First-principles data

Compound, Space group, Case, Functional, Result, experiment
NbVC, "P3m1, #156", -, PET-OMAD-S (machine-learned potential), lowest optical phonon at the zone centre (negative if imaginary) 193.1 cm⁻¹, -
cubic Mg₂Sn, -, -, MACE-MPA-0 (machine-learned potential), lowest optical phonon at the zone centre (negative if imaginary) 190.2 cm⁻¹, -
Al3As2Sb, P3m1, -, SevenNet-0+D3(BJ) (machine-learned potential), lowest optical phonon at the zone centre (negative if imaginary) 27.09 cm⁻¹, -
ordered In₀.₅Al₀.₅P, "P3m1, #156", keeping the GaAlP₂ lattice, RPBE, lowest optical phonon at the zone centre (negative if imaginary) 61.02 cm⁻¹, -
CaAl2Si2-type BaMg₂As₂, "P3̄m1, #164", -, DFT (PBEsol), lowest optical phonon at the zone centre (negative if imaginary) 91.36 cm⁻¹; mean lattice thermal conductivity at 300 K 5.675 W/(m K); lattice thermal conductivity across the c axis at 300 K 6.038 W/(m K); lattice thermal conductivity along the c axis at 300 K 4.948 W/(m K); mean lattice thermal conductivity at 300 K with a single isotope of each element 5.746 W/(m K), -
B1 ZrC, -, "(001) biaxial strain, ε_∥ = +3%, ε_⊥ = 0", DFT (PBEsol), lowest optical phonon at the zone centre (negative if imaginary) 356.1 cm⁻¹; resistivity from phonons at 300 K (in the basal plane) 22.72 μΩ cm; resistivity from phonons at 300 K (along c) 20.21 μΩ cm; electron-phonon coupling constant λ 0.214; electrons' mean free path at 300 K 16.34 nm, "unstrained ZrC (Fm-3m): resistivity 63.4 μΩ cm (293 K), resistivity 70 μΩ cm (298 K)"
Mo2AsSb, P-6m2, -, r2SCAN meta-GGA, lowest optical phonon at the zone centre (negative if imaginary) 155.3 cm⁻¹; resistivity from phonons at 300 K (in the basal plane) 22.93 μΩ cm; resistivity from phonons at 300 K (along c) 17.65 μΩ cm; electron-phonon coupling constant λ 0.337; electrons' mean free path at 300 K 6.591 nm, -
RhNiAl2, P4/mmm, -, DFT (PBEsol), lowest optical phonon at the zone centre (negative if imaginary) 154.2 cm⁻¹; resistivity from phonons at 300 K (in the basal plane) 9.288 μΩ cm; resistivity from phonons at 300 K (along c) 11.32 μΩ cm; electron-phonon coupling constant λ 0.265; electrons' mean free path at 300 K 17.81 nm, -
CoCl₂, -, two-dimensional structure, DFT (PBEsol), lowest optical phonon at the zone centre (negative if imaginary) 154.7 cm⁻¹, -
TaRuCo₂, "P4/mmm, #123", -, r2SCAN meta-GGA, lowest optical phonon at the zone centre (negative if imaginary) 143.8 cm⁻¹, -
GeSi₅, "I4̄m2, #119", -, PET-MAD-S 1.6 (machine-learned potential), lowest optical phonon at the zone centre (negative if imaginary) 122.7 cm⁻¹, -
cubic diamond (C), -, +1% equibiaxial strain in (001), DFT (PBEsol), lowest optical phonon at the zone centre (negative if imaginary) 1281 cm⁻¹; mean electronic relative permittivity 5.902; mean lattice thermal conductivity at 300 K 2172 W/(m K); lattice thermal conductivity across the c axis at 300 K 2168 W/(m K); lattice thermal conductivity along the c axis at 300 K 2181 W/(m K); mean lattice thermal conductivity at 300 K with a single isotope of each element 3033 W/(m K), "unstrained C (Fd-3m): electronic permittivity 5.7, thermal conductivity 2200 W/(m K) (300 K), thermal conductivity 2400 W/(m K) (single crystal, 295 K)"
GeSnSSe, "R3m, #160", -, DFT (PBEsol), lowest optical phonon at the zone centre (negative if imaginary) 63.63 cm⁻¹, -
RbO, "P6₃/mmc, #194", -, DFT (PBEsol), lowest optical phonon at the zone centre (negative if imaginary) 54.94 cm⁻¹, -
RuCuTi₂, "P4/mmm, #123", -, PET-OMAD-S (machine-learned potential), lowest optical phonon at the zone centre (negative if imaginary) 136.7 cm⁻¹, -
InAlO₃, "R3m, #160", -1% equibiaxial strain in (0001), DFT (PBEsol), lowest optical phonon at the zone centre (negative if imaginary) 179.7 cm⁻¹; mean lattice thermal conductivity at 300 K 29.41 W/(m K); lattice thermal conductivity across the c axis at 300 K 32.20 W/(m K); lattice thermal conductivity along the c axis at 300 K 23.84 W/(m K); mean lattice thermal conductivity at 300 K with a single isotope of each element 29.47 W/(m K), -
Ta₃Sb, "Pm3̄n, #223", -, DFT (PBEsol), lowest optical phonon at the zone centre (negative if imaginary) 89.27 cm⁻¹; electron-phonon coupling constant λ 0.326; electrons' mean free path at 300 K 6.354 nm, -
ordered Hg₀.₅Zn₀.₅Se, "P3m1, #156", -, Stillinger-Weber (force field), lowest optical phonon at the zone centre (negative if imaginary) 56.38 cm⁻¹, -
LiAu₅, "F4̄3m, #216", -, PET-OMat-S (machine-learned potential), lowest optical phonon at the zone centre (negative if imaginary) -25.84 cm⁻¹, -
Sr₂AsI, "R3̄m, #166", -, DFT (PBEsol), lowest optical phonon at the zone centre (negative if imaginary) 58.85 cm⁻¹; mean lattice thermal conductivity at 300 K 1.543 W/(m K); lattice thermal conductivity across the c axis at 300 K 1.767 W/(m K); lattice thermal conductivity along the c axis at 300 K 1.095 W/(m K); mean lattice thermal conductivity at 300 K with a single isotope of each element 1.544 W/(m K), -
Pb₂MgS₃, "P3̄m1, #164", -, DFT-LDA, lowest optical phonon at the zone centre (negative if imaginary) 51.56 cm⁻¹, -
ordered Ga₀.₂₅Al₀.₇₅N, "P3m1, #156", -, DFT (PBEsol), lowest optical phonon at the zone centre (negative if imaginary) 129.7 cm⁻¹; mean lattice thermal conductivity at 300 K 147.3 W/(m K); lattice thermal conductivity across the c axis at 300 K 181.6 W/(m K); lattice thermal conductivity along the c axis at 300 K 78.61 W/(m K); mean lattice thermal conductivity at 300 K with a single isotope of each element 152.8 W/(m K), -
Nb₂TiVO₈, "Cm, #8", -, MACE-MPA-0 (machine-learned potential), lowest optical phonon at the zone centre (negative if imaginary) -123.7 cm⁻¹, -
AlBNP, "P3m1, #156", "-1.5% strain along the [11̄00] axis, no transverse cell relaxation", DFT (PBEsol), lowest optical phonon at the zone centre (negative if imaginary) 176.9 cm⁻¹, -